ordered Ge0.4Si0.6 (Cm, monoclinic), pressurized to 1 GPa / DFT-HSE06 / calculated E_gap 1.1 eV
Mg(SO3F)2·2H2O (P21/c, monoclinic) / DD-r2SCANH / calculated E_gap 11.2 eV
Ag2HgS4Sn (Pc, monoclinic) / DFT-HSE06 / calculated E_gap 1.2 eV; vs expt.: Ag2HgS4Sn (orthorhombic): band gap 1.45 eV (77 K)
Ca2SiO4 (P212121), no spin / DFT-r2SCAN / calculated E_gap 5.2 eV
NaAlTe2 (I4/mcm) / r2SCANh / calculated E_gap 2.3 eV
PbCl2 (Fm-3m) / HSE06@PBE / calculated E_gap 4.3 eV; vs expt.: PbCl2 (orthorhombic, Pnma): band gap 4.88 eV (298 K)
B2 HgLu / DFT (LDA) / calculated E_gap 0.0 eV
AgBr2 (C2/m, monoclinic) / HSEsol / calculated E_gap 1.7 eV
TlCa2BiTe4 (Cmmm) / DFT-HSE06 / calculated E_gap 1.0 eV
rock-salt IRb (Fm-3m, cubic) / GW (G0W0 from PBE) / calculated E_gap 6.0 eV; vs expt.: band gap 6.3 eV (rock salt, mostly low-temperature values)
face-centered cubic Pt, +4.5% uniaxial deformation along [110] / AM05+SOC / calculated E_gap 0.0 eV; vs expt.: unstrained Pt (Fm-3m): band gap 0 eV (a metal, no gap)
AlBiO3 (Cm, monoclinic) / DFT-HSE06 / calculated E_gap 3.2 eV
rock-salt ClCs / GW (G0W0 from PBE) / calculated E_gap 7.5 eV; vs expt.: ClCs (Pm-3m): band gap 8.3 eV
CuS2Sb (Pnma, orthorhombic) / HSE06+D3 / calculated E_gap 1.7 eV; vs expt.: band gap 1.5 eV (approximate)
Ba8CuS (P-3m1) / DFT-r2SCAN / calculated E_gap 0.0 eV
TiWRuAg (P4mm) / r2SCAN+SOC / calculated E_gap 0.0 eV